DFT results

Crystal & Symmetry & System & Method & Remark & Result & lab value \\
\hline
NaCaNbO4 & Cmcm & - & r²SCAN & - & average volume of sodium atoms by Bader partitioning 9.0 Å^3; average volume of calcium atoms by Bader partitioning 12.1 Å^3; average volume of niobium atoms by Bader partitioning 11.8 Å^3; average volume of oxygen atoms by Bader partitioning 18.1 Å^3 & - \\
amorphous Zn43In30Ga27 oxide & - & - & r²SCAN+rVV10 & a learned potential made the glass & mean Born effective charge of gallium 2.91 e; mean Born effective charge of indium 3.23 e; mean Born effective charge of oxygen -2.07 e; mean Born effective charge of zinc 2.13 e & - \\
C2H6BaN4O5 & P21/c & - & r²SCAN+rVV10 & - & mean Bader charge on barium atoms 1.70 e; mean Bader charge on carbon atoms 1.38 e; mean Bader charge on oxygen atoms -1.27 e; mean Bader charge on nitrogen atoms -0.46 e; mean Bader charge on hydrogen atoms 0.63 e & - \\
AgInOS & P21/c & - & PBEsol & doubtful: the gap is so narrow that the bands may be inverted & electron effective mass 0.28 m_0 & - \\
La4PdAl12 & Im-3m & - & r²SCAN & - & ħω_p 2.88 eV; root-mean-square Fermi velocity 5.02 ×10⁵ m/s; interconnect figure of merit ρλ 32.7 ×10⁻¹⁶ Ω m² & - \\
Ra2PaTiO6 & Fm-3m & - & r²SCAN & - & formation enthalpy -3.40 eV/atom & - \\
RhSn4 & I41/acd & - & r²SCAN & - & unscreened free-electron (Drude) plasma energy 3.93 eV; minimum unscreened plasma energy over polarizations 3.79 eV; energy of the lowest plasmon mode 14.76 eV; LSPR quality factor −ε′/ε″ (λ = 633 nm) 0.05; solar absorptance of an opaque sample 36 %; visible transmittance T_vis at a film thickness of 10 nm 14 % & - \\
ordered In0.4Al0.6As & Imm2 & - & PBEsol & without LO-TO splitting & highest phonon wavenumber at q = 0 (without LO–TO splitting) 350 cm-1 & - \\
rock-salt ZrC & Fm-3m & Br substituting for C, 1 in 16 & r²SCAN+SOC & - & DOS within ~0.4 eV of EF 0.211 states/eV per atom & - \\
TlTa(PO4)2 & C2/m & - & r²SCAN & - & formation enthalpy -2.48 eV/atom & - \\
bismuth vanadate & P21/c & temperature: 300 & HSE06 & - & phonon thermal conductivity along c at 300 K from Boltzmann transport calculations with the HSE06 hybrid functional 1.80 W/(m·K) & BiVO4 (C2/c): thermal conductivity = 1.74 W/(m K) (polycrystal, 96% dense, 295 K, laser flash diffusivity with DSC heat capacity) \\
SrCu4Au3O12 & Im-3 & - & r²SCAN & - & magnetic polarization J 0.049 T; DOS spin polarization at EF -54 % & - \\
V3S2 & I4/mmm & two-dimensional crystal, number of layers: 2 & r²SCAN+rVV10 & - & cleaving energy 0.53 J m-2 & - \\
Zr3Cu & P4/mmm & - & r²SCAN & - & ħω_p 3.38 eV; root-mean-square Fermi velocity 3.64 ×10⁵ m/s; interconnect figure of merit ρλ 17.0 ×10⁻¹⁶ Ω m²; minimum plasma energy ħω_p 2.78 eV; maximum plasma frequency 3.64 eV; resistivity scaling figure of merit ρλ for the best axis 14.5 ×10⁻¹⁶ Ω m² & - \\
Rh4ZnAl5 & P4/mmm & - & r²SCAN & - & CIE 1976 lightness 78; CIELAB a* 3; CIELAB yellow-blue coordinate b* 3; metric chroma C*ab 4 & - \\
AlGe5Bi2 & P1 & - & r²SCAN+rVV10 & - & volume 24.7 Å3/atom & - \\
Y2Rh4Sn3 & Cmce & - & r²SCAN & - & real relative permittivity (n² − k²) at 633 nm -0.21; imaginary part of the dielectric function at 633 nm 19 & - \\
CsKHgCl4 & P21/m & - & r²SCAN+rVV10 shifted to the HSE06 gap & - & direct absorption onset at α = 1 μm⁻¹ 4.20 eV; theoretical energy difference ΔE (absorption onset minus band gap) 0.04 eV; direct absorption onset at α = 10 μm⁻¹ 4.67 eV; direct absorption coefficient at 589 nm 0.00 per μm; ideal PCE at 0.5 μm absorber thickness (direct transitions only) 0.0 % & - \\
AuSnF6 & P-1 & - & r²SCAN+rVV10 & - & mh* at 5° from [101] 8.0 m_0; mh* at 16° from [10−1] 14 m_0; hole effective mass at 13° from the normal to the ac plane 41 m_0 & - \\
Mg3Mn2O8 & Cmce & at 600 K & r²SCAN+U & - & cubic-to-harmonic force ratio in percent at classical thermal displacements 23; four-phonon scattering as a percentage of all scattering of heat-carrying phonons 7; 100 × κC/(κP + κC) 19 & - \\
Cu2CdGeSeS3 & Cm & - & HSE06+SOC & - & 900 K thermoelectric power (TEP) without doping -462 uV/K & - \\
SrWO2N & Pmma & - & r²SCAN & - & ρ_calc 8.39 g/cc; energy relative to competing phases 3 meV/atom; E_coh 6.25 eV/atom; density of states at the Fermi level 0.22 per eV per atom & - \\
ScBi3Sb2Te9 & P3m1 & - & HSE06+D3 & - & theoretical bandgap energy 0.66 eV & - \\
Co2Pd5Pt5 & C2/m & - & r²SCAN+SOC & - & Co orbital moment for magnetization along the b axis 0.085 μB & - \\